Compound  Space group  Case  experiment  Method  Remark  Result
a-Al0.39B0.22Ca0.2Si0.19Ox  -  -  -  r²SCAN+rVV10  a learned potential made the glass; this method failed its lab check; its conductivities tend to be low  AF thermal conductivity at 100 K 0.443 W/m-K; AF thermal conductivity at 150 K 0.623 W/m-K; AF thermal conductivity at 200 K 0.746 W/m-K; AF thermal conductivity at 250 K 0.832 W/m-K; AF thermal conductivity at 400 K 0.975 W/m-K; AF thermal conductivity at 500 K 1.02 W/m-K
Ra3ZnNb2O9  P-3m1, trigonal  -  -  r²SCAN  -  shortest Nb–O distance 1.93 Å; shortest Zn–O distance 2.18 Å; shortest Ra–O distance 2.92 Å
Si2STe2Se  Cm, monoclinic  -  -  vdW-DF2  -  CBM effective mass 0.57 m_0
Ba2RhH5  I4mm, tetragonal  -  -  r²SCAN  -  E_above_hull 0.0 meV atom⁻¹; cohesive energy (E_coh) 3.29 eV/atom; mass density 4.90 g/cm3
Fr2MnH5  I4mm  -  -  r²SCAN shifted to the HSE06 gap  -  optical absorption edge at 1 μm⁻¹ (direct transitions only) 3.23 eV; theoretical optical absorption onset relative to E_g 0.16 eV; optical absorption edge at 10 μm⁻¹ (direct transitions only) 3.33 eV; direct absorption coefficient at 589 nm 0.00 per μm; ideal solar cell efficiency η (thickness L = 0.5 μm, direct absorption) 2.2 %
CuScSb2S5  Cmc21, orthorhombic  missing Sc atom  -  HSE06  -  (+1/−1) transition level above the valence band 0.23 eV; (+1/−1) transition level below the conduction band 1.35 eV; (−1/−3) transition level above the valence band 0.62 eV; (−1/−3) transition level below the conduction band 0.96 eV
huanzalaite (MgWO4)  -  biaxially strained by +2% in the (001) plane, cell otherwise fixed  unstrained MgWO4 (wolframite, monoclinic, P2/c): band gap 4.06 eV  PBEsol  -  theoretical E_g (direct) 3.424 eV
Ca2InTaO6  P21/c  (110) surface  -  r²SCAN  -  surface formation energy 1.37 J/m²
C4H6N8S2  P21/c, monoclinic  -  -  r²SCAN+rVV10 with HSE06 band edges  -  E_C − E_F at the n-type dopability limit 1.35 eV
gittinsite (CaZrSi2O7)  -  -  -  r²SCAN+D3(BJ)  -  ΔE_f -3.38 eV/atom
Pd4AlSb  Pnma, orthorhombic  -  -  r²SCAN  -  Pd 4d projected DOS at the Fermi level (states/eV per Pd atom) 0.12; Al 3p projected DOS at the Fermi level (states/eV per Al atom) 0.20; Sb 5s projected DOS at the Fermi level (states/eV per Sb atom) 0.065; Sb 5p projected DOS at the Fermi level (states/eV per Sb atom) 0.27
Mg6PdIn5  Cmmm, orthorhombic  -  -  r²SCAN  -  unscreened Drude ħω_p 7.13 eV; lowest of the three principal unscreened plasma energies 6.61 eV; first (lowest) plasmon energy 11.95 eV; localized surface plasmon resonance quality factor −ε_1/ε_2 at 633 nm 0.90; fraction of incident sunlight absorbed by an opaque specimen 19 %; VLT (10 nm film) 16 %